Calculated properties

rev-vdW-DF2 run on (As2I4)(NH3) [No. 1] finished: computed direct band gap = 1.31 eV
HSE06 run on lithium sodium carbonate (NaLiCO3) [No. 174] finished: computed direct band gap = 6.62 eV
HSE06 run on kesterite copper zinc silicon sulfide [No. 82] finished: computed direct band gap = 2.99 eV; vs expt.: Cu2ZnSiS4 (wurtz-stannite, Pmn21): smallest direct gap 3.32 eV (300 K)
HSEsol run on LiCd2AlS4 [No. 6] finished: computed direct band gap = 2.43 eV, density = 3.68 g/cm³, decomposition energy (negative if stable) = 52 meV per atom
r2SCAN+rVV10 run on KSbBr2Cl2 [No. 13] finished: computed direct band gap = 3.26 eV
HSE06 run on Cs2LiYCl6 [P-3m1] finished: computed direct band gap = 6.36 eV; vs expt.: Cs2LiYCl6 (Fm-3m): band gap 7.5 eV (estimate from optical spectroscopy)
HSE06 run on calcium lanthanum sulfide (CaLa2S4) [No. 122] finished: computed direct band gap = 3.10 eV; vs expt.: CaLa2S4 (Th3P4 type, I-43d): band gap 2.7 eV (powder)
HSE06 run on KHgScO3 [No. 2] finished: computed direct band gap = 3.87 eV
HSE06 run on elpasolite Cs2KYF6 finished: computed direct band gap = 8.61 eV, density = 3.91 g/cm³, decomposition energy (negative if stable) = -16 meV per atom
HSE06 run on ZnPO3I [P21] finished: computed direct band gap = 4.45 eV
HSE06 run on LiAgSn2Te3 [No. 160] finished: computed direct band gap = 0.81 eV
HSE06 run on Cu2SnTe3 [No. 44] finished: computed direct band gap = 0.30 eV
HSE06 run on Ba3Pb6As4S15 [No. 160] finished: computed direct band gap = 2.53 eV, computed band gap in the presence of spin-orbit coupling = 2.12 eV
HSE06 run on boron thiophosphate (BPS4) [No. 23] finished: computed direct band gap = 3.15 eV; vs expt.: BPS4 (alloy, Ibam): band gap 3.3 eV (UV-vis-NIR spectroscopy)
HSE06 run on Lu2O2Te [No. 164] finished: computed direct band gap = 1.16 eV
r2SCAN+rVV10 run on bromine nitrate (NO3Br) [No. 62] finished: computed direct band gap = 3.01 eV
HSE06 run on RbLiMg2Te3 [No. 156] finished: computed direct band gap = 2.51 eV
HSE06 run on cubic antiperovskite Ba3BiN finished: computed direct band gap = 0.51 eV
HSE06 run on BaPbAu2Se4 [No. 23] finished: computed direct band gap = 0.24 eV
HSE06 run on YAs2P3 [No. 11] finished: computed direct band gap = 1.17 eV
HSE06 run on NaCuHfSe3 [No. 63] finished: computed direct band gap = 1.09 eV; vs expt.: NaCuHfSe3 (P21/m): band gap 1.3 eV (powder, diffuse reflectance)
HSE06+D3 run on TlCrS2 [No. 160] finished: computed direct band gap = 1.93 eV, density = 6.61 g/cm³
r2SCANh run on ThOTe [P4/nmm] finished: computed direct band gap = 1.59 eV, density = 8.54 g/cm³, decomposition energy (negative if stable) = -94 meV per atom; vs expt.: optical gap 1.45 eV (at an unstated temperature, by optical absorption, on a single crystal), density 9.72 g/cm³ (PbFCl type, X-ray density, X-ray diffraction)
r2SCAN run on LaAgTiO4 [No. 129] finished: computed direct band gap = 2.28 eV
HSE06 run on ZnGeAsP [I212121] finished: computed direct band gap = 1.63 eV, density = 4.73 g/cm³, decomposition energy (negative if stable) = 7 meV per atom
HSE06 run on GaAlTeO6 [P42nm] finished: computed direct band gap = 3.84 eV, density = 5.94 g/cm³, decomposition energy (negative if stable) = 3 meV per atom
r2SCAN run on ScCuC [No. 216] finished: computed direct band gap = 1.57 eV
HSE06 run on TlYSe2 [No. 166] finished: computed direct band gap = 2.60 eV
r2SCAN run on quartz-type boron phosphate [No. 152] finished: computed direct band gap = 8.21 eV
r2SCAN+rVV10 run on perovskite potassium magnesium hydride finished: computed direct band gap = 5.34 eV
HSE06 run on RbScW2O8 [P-3m1] finished: computed direct band gap = 5.89 eV, density = 4.53 g/cm³
r2SCAN+D4 run on LiAu2PS4 [No. 23] finished: computed direct band gap = 2.01 eV